Computed values

Task: estimate the r2SCAN meta-GGA result for RbK2TbV2O8 (space group P-3m1).
Answer: hole mass (in the ab plane) 3.6 m_e and hole mass (along c) 3.7 m_e

Task: estimate the r2SCAN meta-GGA result for Ga₂AuHf₂ (space group P4/mbm).
Answer: unscreened plasma energy of free electrons 2.75 eV, least unscreened plasma energy over polarisations 1.97 eV, lowest plasmon 15.05 eV, sunlight absorbed by an opaque piece 49 %, daylight through a 10 nm film 22 % and width of hyperbolic range 0.10 eV

Task: estimate the HSE06 hybrid DFT result for a neutral vacancy on the Pd sublattice (next to 2 Ga, 2 Ge and 7 Pd) in Ga₂Pd₈Ge (space group Immm) (33-atom supercell, referenced to the pure elements) (remark: doubtful: it includes the strain energy of another functional's geometry).
Answer: defect formation energy 0.75 eV

Q: What does r2SCAN with the coupling to phonons give for ZrHfO (space group Pmn2₁)?
A: The Sommerfeld coefficient γ in r2SCAN is 2.55 mJ/(mol K²).

Task: estimate the r2SCAN+SOC result for Nb2WFe (space group P4/mmm).
Answer: orbital moments (spins along c, Nb) -0.008 μB, orbital moments (spins along c, Fe) 0.075 μB and orbital moments (spins along a, Fe) 0.073 μB

Q: What does r2SCAN+rVV10 give for InCaRb₂Br₅ (space group Cmc2₁)?
A: The energy above hull is 68 meV/atom, the cohesive energy is 3.32 eV/atom and the density is 3.65 g/cm³.

Q: What does r2SCAN meta-GGA give for Pt₄La₂AsP₃ (space group P4̄m2)?
A: The field gradient Vzz (La) is -2.47 ×10²¹ V/m², the field gradient's asymmetry (La) is 0.11, the quadrupole coupling size (La) is 12.3 MHz, the highest NQR line (La) is 2.64 MHz, the field gradient Vzz (As) is -7.07 ×10²¹ V/m² and the field gradient's asymmetry (As) is 0.00.

Q: What does r2SCAN meta-GGA give for Mo₂PrSbO₉ (space group C2/c) (remark: 4f levels left out)?
A: The energy above hull is 0.0 meV/atom, the density is 4.55 g/cm³ and the formation energy with spin-orbit coupling is -2.363 eV/atom.

Task: estimate the r2SCAN+rVV10 result for SnP₂Se₃S₃ (space group R3) (calculated at 300 K).
Answer: cubic forces at classical thermal displacements percent of harmonic 17, four phonon percent of heat carrying phonons scattering 8 and tunnelling percent of conductivity 2

Q: What does r2SCAN meta-GGA give for DySm₂Li₃S₆ (space group C2/m)?
A: The energy of formation is -2.09 eV per atom.

Task: estimate the r2SCAN meta-GGA result for Ba₄KB₃N₆ (space group Im3̄m).
Answer: energy of formation -1.15 eV per atom

Q: What does r2SCAN with HSE06 band edges give for a vacancy on the B sublattice in LiB₁₃C₂ (space group Imma) (Wyckoff 4e, x = 0, y = 0.25, z = 0.86) (remark: further charges may be stable)?
A: The transition level above valence band (+1/0) is 0.65 eV, the transition level below conduction band (+1/0) is 2.74 eV, the transition level above valence band (0/-1) is 1.03 eV and the transition level below conduction band (0/-1) is 2.36 eV.

Q: What does r2SCAN+U give for Mn₂RaO₃ (space group Immm)?
A: The sizes of spin moments (with spin-orbit coupling, Mn) is 4.05 μB.

Task: estimate the SCAN0 result for RhSr₃C₃P₂N (space group Pm).
Answer: calculated smallest direct gap 1.488 eV

Task: estimate the r2SCAN meta-GGA result for BeHgS₂ (space group Pna2₁).
Answer: shear modulus 34.4 GPa, Young's modulus 89.6 GPa, Poisson ratio 0.30, density 5.90 g/cm³, hydrostatic bulk modulus 75.7 GPa and universal anisotropy index 0.21

Q: What does r2SCAN+SOC give for electrons in PbC₁₂N₄H₁₀Cl₂ (space group P1̄)?
A: The Seebeck coefficient at 900 K (doping 1e+18 per cm³) is -718 μV/K, the Seebeck coefficient at 900 K (doping 1e+19 per cm³) is -519 μV/K, the Seebeck coefficient at 900 K (doping 1e+20 per cm³) is -320 μV/K and the Seebeck coefficient at 900 K (doping 1e+21 per cm³) is -114 μV/K.

Task: estimate the r2SCAN meta-GGA result for ZnFeSb₂ (space group P3̄m1).
Answer: states at the Fermi level 0.56 per eV per atom

Task: estimate the r2SCAN meta-GGA result for MoEuO₄F (space group P2₁/c).
Answer: nearest neighbours (Mo–O) 1.73 Å and nearest neighbours (Eu–F) 2.26 Å

Q: What does r2SCAN meta-GGA give for Zn₄CuPtLa₂ (space group Amm2)?
A: The plasma frequency is 3.34 eV, the rms Fermi velocity is 4.47 ×10⁵ m/s, the resistivity times mean free path is 20.9 ×10⁻¹⁶ Ω m², the lowest plasma frequency is 2.83 eV, the highest plasma frequency is 3.90 eV and the resistivity times mean free path along best axis is 16.6 ×10⁻¹⁶ Ω m².

Q: What does r2SCAN+rVV10 give for RhSeBr (space group P2₁/m)?
A: The electron mass within layers is 0.41 m_e, the electron density of states mass is 0.81 m_e, the effective density of conduction states at 300 K is 1.8e+19 per cm³, the distance to the next conduction band is 0.66 eV, the hole mass is 1.3 m_e and the hole mass within layers is 1.1 m_e.

Task: estimate the r2SCAN+rVV10 result for C₁₂H₈N₂O₆U (space group Cc).
Answer: elastic constant (C11) 35.8 GPa, elastic constant (C12) 9.2 GPa, elastic constant (C13) 13.2 GPa, elastic constant (C22) 17.4 GPa, elastic constant (C23) 10.8 GPa and elastic constant (C33) 42.2 GPa

Q: What does r2SCAN meta-GGA give for Zn₃Cu₂Sc₂ (space group C2/m)?
A: The interband ε2 (0.5 eV) is 91, the interband ε2 (0.75 eV) is 72, the interband ε2 (1 eV) is 45, the interband ε2 (1.25 eV) is 31, the interband ε2 (1.5 eV) is 22 and the interband ε2 (2 eV) is 16.

Q: What does r2SCAN+U give for Ti₃Na₂Cl₈ (space group C2/m)?
A: The energy above hull is 3 meV/atom and the density is 2.46 g/cm³.

Task: estimate the HSE06 hybrid DFT result for an interstitial fluorine atom at the interface of AlAs grown on (001)-oriented GaAs (1.56×10¹⁴ cm⁻²).
Answer: energy relative to the main interface site (as an interstitial, in the interior of GaAs) 0.82 eV, energy relative to the main interface site (as an interstitial, in the interface) -0.01 eV and energy relative to the main interface site (as an interstitial, in the interior of AlAs) 0.11 eV

Q: What does r2SCAN meta-GGA give for Zn₂Au₅Sr (space group Immm)?
A: The states at the Fermi level is 0.33 per eV per atom.

Task: estimate the r2SCAN meta-GGA result for HoP₅ (space group P2₁/m) (calculated at 600 K).
Answer: cubic forces at classical thermal displacements percent of harmonic 23, four phonon percent of heat carrying phonons scattering 6 and tunnelling percent of conductivity 4

Task: estimate the r2SCAN+U+rVV10 result for MnK₅Cl₈ (space group Cmmm).
Answer: electron density of states mass 9.5 m_e, effective density of conduction states at 300 K 7.3e+20 per cm³, distance to the next conduction band of its spin 4.12 eV, distance to the conduction bottom of the other spin 2.65 eV, hole mass 48 m_e and hole density of states mass 9.7 m_e

Task: estimate the r2SCAN meta-GGA result for SnCdLi₂ (space group F4̄3m).
Answer: colour CIELAB (L*) 78, colour CIELAB (a*) 0.00, colour CIELAB (b*) -6 and colour CIELAB (C*) 6

Task: estimate the rVV10 result for BiAgCs₂Br₆ (space group Fm3̄m) (remark: without LO-TO splitting).
Answer: top optical phonon 175 cm⁻¹
In the lab, BiAgCs2Br6 (Fm-3m) shows a highest zone-centre phonon of 177 cm⁻¹ (by Raman spectroscopy, on a single crystal).

Q: What does r2SCAN+rVV10 give for ScAgTe₂ (space group R3m)?
A: The gap slope with pressure is -72.2 meV/GPa, the calculated gap slope with log volume is 3.80 eV, the calculated least direct gap slope with log volume is 1.64 eV and the hydrostatic bulk modulus is 52.6 GPa.

Q: What does HSE06 hybrid DFT give for Rb₂HOCl (space group P2₁/m)?
A: The calculated smallest direct gap is 5.261 eV.

Q: What does r2SCAN meta-GGA give for In₂Ba₂O₅ (space group Pmm2)?
A: The mean electron mass is 0.29 electron masses.